- In3Ga2SbAs4 (space group Cm): GGA-PBEsol volume 27.0 Å³ per atom
- BCuSSe (space group No. 9), (0 1 0) surface plane, outermost layer S, subsurface B: r²SCAN outer atoms move out from slab middle (S) 0.29 Å
- Co9Li3O16 (space group No. 1): r2SCAN+U nearest neighbours (Co–O) 1.85 Å, nearest neighbours (Li–O) 1.90 Å
- Bi2Ca2Zn (space group No. 72): r2SCAN+rVV10 states at the Fermi level per eV per atom of its element (Ca 3d) 0.035, states at the Fermi level per eV per atom of its element (Zn 3d) 0.002, states at the Fermi level per eV per atom of its element (Bi 6s) 0.00, states at the Fermi level per eV per atom of its element (Bi 6p) 0.11
- aluminium vanadate (AlVO4) (space group No. 2): HSE electronic permittivity 3.45, refractive index 1.86, birefringence 0.019, reflectance below the gap 0.090, electronic polarisability 7.59 Å³ per formula unit
- NaNbO2 (space group P63/mmc), at 300 K: r²SCAN median speed (heat carriers along the worst direction) 3.0 km/s, median lifetime (heat carriers along the worst direction) 20 ps
- B2KO6Ta (space group No. 31), valence-band holes: r2SCAN + SOC highest power factor over relaxation time (300 K) 18 ×10¹⁰ W/(m K² s), highest power factor over relaxation time (600 K) 28 ×10¹⁰ W/(m K² s), highest power factor over relaxation time (900 K) 32 ×10¹⁰ W/(m K² s)
- yttrium nickel borocarbide (YNi2B2C) (space group No. 139): r²SCAN resistivity at 300 K 34.0 μΩ cm [lab value: resistivity 36 μΩ cm (single crystal, 300 K)]